Calculations on rock salt scandium mononitride in Fm-3m, #225 with r2SCAN yield a volume of 11 Å³/atom. In experiments on it, the volume is 10.94 Å³/atom (diffraction). With PBE, we obtain for Ni1 Sc6 Sn1 Te1 in P-6, #174 a magnetic moment of 0.1 μB/atom.